Within r2SCAN+rVV10, C16H12N2O2 (space group P-1) is found to have a cell volume per atom of 8.8 Å³ per atom. Measurements on it find a volume of 9.50 Å³/atom (295 K, diffraction).

Within r2SCAN+rVV10, TiSeO₄ (space group #33) is found to have a cell volume per atom of 12.2 Å³ per atom.